crystal	space group	case	method	remark	result	expt.
BaLuAgTe3	Cmcm	temperature: 300	HSE06	-	lattice thermal conductivity in its best direction at 300 K by the Boltzmann equation in HSE06 1.56 W/(m K); mean lattice thermal conductivity with one isotope of each element at 300 K by the Boltzmann equation in HSE06 1.09 W/(m K); share of the heat-carrying phonons' scattering that is by four-phonon collisions at 300 K by the Boltzmann equation in HSE06 12.2 %; free path beyond which half of the heat is carried at 300 K by the Boltzmann equation in HSE06 16.8 nm; lattice thermal conductivity along a at 300 K by the Boltzmann equation in HSE06 1.56 W/(m K); lattice thermal conductivity along b at 300 K by the Boltzmann equation in HSE06 0.76 W/(m K)	-
V2PtSi2	#71	-	PET-OMat-S (machine-learned potential)	-	volume 14.0 Å³/atom	-
Sr3B2S6	#15	Sr vacancy (V_Sr), site 4e at 0 0.02 0.25	r2SCAN with HSE06 band edges	-	zero phonon line (electron capture at charge -1) 2.09 eV; relaxation energy (electron capture at charge -1) 0.75 eV; mean phonon energy (electron capture at charge -1) 41 meV; lower bound on the Huang Rhys factor (electron capture at charge -1) 18.5; classical barrier to nonradiative capture (electron capture at charge -1) 0.59 eV; emission peak if radiative (electron capture at charge -1) 1.34 eV	-
A15 Cr3Ge	-	-	PBEsol	-	lowest optical phonon at the zone centre (negative if imaginary) 159.5 cm⁻¹	-
Pt4AuZn5	#123	-	r2SCAN	-	colour CIELAB (L*) 81; colour CIELAB (a*) 2; colour CIELAB (b*) 9; colour CIELAB (C*) 10	-
HfTiAl(10-13) surface	#164	-	r2SCAN	perhaps lowered by a distortion	surface energy 1.99 J/m2	-
Ta2Se	#129	W dopant on a Ta site (W_Ta) (14-fold site), 1 in 16	rev-vdW-DF2	-	substitution energy 0.41 eV	-
TlVCl6	#15	-	r2SCAN+rVV10	-	bulk modulus 22 GPa	-
BaSr2CaPt	#123	-	r2SCAN	-	magnetisation 0.016 T; spin polarisation at Fermi level -15 %	-
Cs2MgMnH6	#164	-	HSE06	-	calculated band gap 2.57 eV	-
monoclinic SrNb2O6(010)/tetragonal BaSrTi2O6(100) [perovskite (110)] junction	-	-	r2SCAN+rVV10	-	work of separation 2.06 J/m²; shortest distance across 1.92 Å; interface dipole 0.01 eV	-
HfZr3Si8	P-1	-	r2SCAN	-	density of states within about 0.4 eV of the Fermi level 0.252 states/eV per atom; energy relative to the Cm order 0.125 meV/atom	-
HP-bismuth(III) oxide	-	-	r2SCAN	signs depend on the cell's orientation	ions' part of the Pockels coefficient (r33) 7.52 pm/V; ions' part of the Pockels coefficient (r51) -2.39 pm/V; ions' part of the Pockels coefficient (r13) -1.56 pm/V; ions' part of the Pockels coefficient (r11) 1.01 pm/V	-
Sn2IF3	#63	-	r2SCAN	-	energy above hull 0.0 meV/atom; cohesive energy 3.68 eV/atom; density 5.06 g/cm³; formation energy with spin-orbit coupling -1.930 eV/atom	-
SrAg5In2	Immm	-	r2SCAN	-	reflectance (450 nm) 67 %; reflectance (550 nm) 80 %; reflectance (633 nm) 79 %; reflectance (650 nm) 79 %	-
Lu2S2Te	P-3m1	-	PBEsol	-	lowest optical phonon at the zone centre (negative if imaginary) 69.18 cm⁻¹; mean electronic relative permittivity 8.630; mean lattice thermal conductivity at 300 K 2.285 W/(m K); lattice thermal conductivity across the c axis at 300 K 2.179 W/(m K); mean lattice thermal conductivity at 300 K with a single isotope of each element 2.299 W/(m K); long-wavelength refractive index (mean over directions) 2.938	-
Zn0.125Cd0.875Te/Cd0.9375Mg0.0625Te on Zn0.25Cd0.75Te(001)	-	-	HSE06+SOC	-	electron barrier from the first layer into the second 0.0163 eV; hole barrier from the first layer into the second 0.0285 eV; calculated first layer's gap 1.30 eV; calculated second layer's gap 1.35 eV	-
Co2NiPt3	P3m1	-	PBEsol	-	energy of formation 0.01 eV/atom	-
Cd5Zn2S4Se3	R3m	neutral Cd vacancy (site 5 of 5), 42-atom cell	PBEsol	doubtful	net spin moment of the cell 0.223 μB; largest spin moment on one atom 0.041 μB	-
MgV2HfO6	#146	-	HSEsol	doubtful	calculated widest gap near the Fermi level 2.132 eV	-
SmH2Br	#166	-	r2SCAN+rVV10	4f levels left out	energy above hull 0.0 meV/atom; density 5.82 g/cm³	-
Ba5PdAu2N	#36	-	r2SCAN	-	states at the Fermi level per eV per atom of its element (Ba 5d) 0.64; states at the Fermi level per eV per atom of its element (Pd 4d) 0.059; states at the Fermi level per eV per atom of its element (Au 5d) 0.026; states at the Fermi level per eV per atom of its element (N 2p) 0.16	-
TiPdPtGa	I-4m2	-	r2SCAN	-	states at the Fermi level per eV per atom of its element (Ti 3d) 0.51; states at the Fermi level per eV per atom of its element (Pd 4d) 0.24; states at the Fermi level per eV per atom of its element (Pt 5d) 0.19; states at the Fermi level per eV per atom of its element (Ga 4s) 0.007; states at the Fermi level per eV per atom of its element (Ga 4p) 0.19	-
ZnInAl4As5Te	#31	-	r2SCAN	-	bulk modulus 67 GPa	-
Cs3K3Te2Se4	#189	-	r2SCAN+rVV10	-	nearest neighbours (Se–Se) 2.40 Å; nearest neighbours (Te–Te) 2.81 Å; nearest neighbours (K–Se) 3.35 Å; nearest neighbours (Cs–Se) 3.62 Å	-
copper zinc tin sulfide	#121	+1.5% uniaxial strain along [100]	N12	without LO-TO splitting	top optical phonon 348 cm-1	unstrained Cu2ZnSnS4 (I-4): highest zone-centre phonon = 352 cm⁻¹ (single crystal, polarised Raman scattering)
Y2TaP3O	#71	-	LDA	-	density of states within about 0.2 eV of the Fermi level 0.140 states/eV per atom	-
Sc3SbP	#59	-	r2SCAN	-	resistivity times mean free path along worst axis 60.3 ×10⁻¹⁶ Ω m²	-
BaSrAuGe	#160	-	r2SCAN+SOC	-	volume 38.2 Å³/atom	-
V3W2O12	#60	-	r2SCAN+U	-	field gradient Vzz (W) 3.40 ×10²¹ V/m²; field gradient's asymmetry (W) 0.61	-
HfO2	Pca21	Mg on Hf's site next to interstitial H	HSE06	-	net spin moment (charge -1) 0 μB; net spin moment (charge -3) 0 μB	-
Y8RhPd2	#12	-	r2SCAN	-	field gradient Vzz (Rh) -4.48 ×10²¹ V/m²; field gradient's asymmetry (Rh) 0.42; field gradient Vzz (Pd) -8.88 ×10²¹ V/m²; field gradient's asymmetry (Pd) 0.50; quadrupole coupling size (Pd) 142 MHz; highest NQR line (Pd) 40.7 MHz	-